With r2SCAN+rVV10, we obtain for tetragonal K2NiI2Br2 (space group I4/mmm) a cell volume per atom of 32.0 Å³ per atom. Calculations on ZrRuSb (space group F-43m) with r2SCAN+rVV10 yield a ρ of 8.36 g/cc, an energy relative to the most stable decomposition products of 79 meV atom⁻¹, a cohesive energy of 5.81 eV atom⁻¹ and a DOS at the Fermi level of 1.31 per eV per atom. With r2SCAN+rVV10, we obtain for trigonal Ge2SiO6 (space group P312) a ρ of 5.78 g/cc, an energy relative to the most stable decomposition products of 145 meV atom⁻¹ and a cohesive energy of 5.48 eV atom⁻¹. Calculations on orthorhombic sodium nitrite (space group Imm2) (-1% biaxial strain parallel to (010)) with MACE-MPA-0 (machine-learned potential) yield a cell volume per atom of 13.8 Å³ per atom. Measurements on unstrained NaNO2 (Imm2) find a volume of 13.83 Å³/atom (diffraction). Calculations on monoclinic YTaS4 (yttrium tantalum sulfide) (space group P2/c) with LDA yield a ΔE_f of -1.52 eV atom⁻¹. Calculations on monoclinic CaSb2O4 (space group C2/m) with r2SCAN+rVV10 yield a calculated bandgap of 3.04 eV. With r2SCAN, we obtain for orthorhombic Ce2Co3Ge5 (cerium cobalt germanide) (space group Ibam) a largest atom-resolved magnetic moment of 1.16 μ_B, a μ_0M_s of 0.00 T and an unsigned degree of spin polarisation at E_F of 56 %. Calculations on triclinic GdBS3 (space group P-1) with r2SCAN yield a shear modulus μ of 22 GPa and a Young's modulus E of 57 GPa. Calculations on orthorhombic B2SO6 (space group Ibam) with PBEsol, harmonic yield a lowest Γ-point optical phonon frequency (PBEsol, negative if imaginary) of 54 cm^-1, a PBEsol wavenumber of the highest mode at q = 0 with no LO-TO correction of 1301 cm^-1, a PBEsol frequency of the softest cell-doubling mode (negative values denote imaginary modes) of 84 cm^-1, a PBEsol frequency of the most unstable phonon mode (negative, or 0 if no mode is unstable) of 0 cm^-1, an upper edge of the PBEsol phonon spectrum of 1441 cm^-1 and a ⟨ω_ph⟩ from PBEsol of 622 cm^-1. With r2SCAN, we obtain for Na2SrCdSb2 (space group Pmc21) a calculated minimum direct band gap of 0.72 eV. Calculations on ScInO3 (space group R3c) with LDA yield a low-frequency dielectric constant of 15.6. Calculations on CaMg4CdP4 (space group P-3m1) with HSE06 yield a calculated bandgap of 1.68 eV. With HSE06, of the electrons alone, at long wavelengths, we obtain for orthorhombic NaLaO(OH)2 (space group Fmmm) an optical anisotropy Δn of 0.127 and a n of 1.664. Calculations on rhombohedral Rh2Te3 (rhodium telluride) (space group R-3) with PBEsol, Reuss's bound at 300 K yield a B_R (300 K, PBEsol) of 76 GPa. With PBEsol, we obtain for Mo3Ag (space group Pm-3m) an elastic stiffness constant C44 of 162.6 GPa, a free-carrier plasma energy averaged over all directions of 6.783 eV, a directionally averaged resistivity–mean free path product of 7.401 10⁻¹⁶ Ω m², a Hill-averaged Poisson ratio of 0.324, a longitudinal wave velocity of the polycrystalline aggregate of 5.917 km/s and a transverse wave speed c_T in a polycrystalline solid of 3.018 km/s. Calculations on monoclinic Lu4Hf2O7N2 (space group C2/m) with HSE06 yield a calculated bandgap of 4.38 eV. With PBE, we obtain for rhombohedral GdLuO3 (gadolinium lutetium oxide) (space group R-3) a net magnetic moment μ of 0.00 μB per atom. Calculations on rocksalt titanium mononitride (space group Fm-3m) with r2SCAN yield a ρ(300 K) of 16.5 uOhm cm. As measured, it has a resistivity of 25 μΩ cm (rock-salt). With HSE06, on the structure from r2SCAN, we obtain for zircon-type NbBO4 a high-frequency dielectric constant (HSE06) of 5.04. With LDA, we obtain for trigonal WMoC (tungsten molybdenum carbide) (space group P3m1) a ΔE_f of -0.10 eV atom⁻¹. With PET-OMat-S (machine-learned potential), we obtain for tetragonal B2NAs (space group P-4m2) (+1% biaxial strain parallel to (001)) a cell volume per atom of 9.9 Å³ per atom. With PBEsol, we obtain for trigonal ordered Ge0.25Si0.75 (space group P3m1) (uniaxial strain ∥ [0001]: -1%) (remark: doubtful: the gap is so narrow that the bands may be inverted) a directionally averaged hole effective mass (harmonic mean) of 0.203 m₀. Calculations on rhombohedral cesium trifluoride (space group R-3m) with r2SCAN with independent particles and HSE06's gap, where absorption reaches 1 per μm (remark: by direct transitions alone, 0.17 eV above the indirect gap) yield an E(α = 1 μm⁻¹) of 4.23 eV. Calculations on rhombohedral MoSeTe (space group R3m) with PBE+D3(BJ) yield a calculated direct gap E_g,dir of 1.303 eV.